Simulation summary

HSE06 run on Zn5HgSe3Te3 (P3m1) finished: calculated band gap = 1.17 eV
HSE06 run on CsGaO2 (Pbca) finished: calculated band gap = 4.98 eV
HSE06 run on O2PdRh (R-3m), -3% uniaxial strain along [11-20] finished: calculated band gap = 0.00 eV; vs observed: unstrained O2PdRh (R-3m): band gap 0 eV (metallic, no gap)
HSE06 run on CdCu2S4Si (I-42m) finished: calculated band gap = 2.35 eV; vs observed: CdCu2S4Si (wurtz-stannite, Pmn21): band gap 2.45 eV (300 K, indirect)
rev-vdW-DF2 run on Ag4SbSn (P4/mmm) finished: calculated band gap = 0.00 eV
HSE06 run on PrHI2 (R3m) (remark: 4f levels left out) finished: calculated band gap = 3.65 eV
r2SCAN run on CdZn2In2O6 (R3m) finished: calculated band gap = 0.88 eV
G0W0 with spin-orbit coupling run on Ra2TiSnO6 (Fm-3m) finished: calculated band gap = 4.54 eV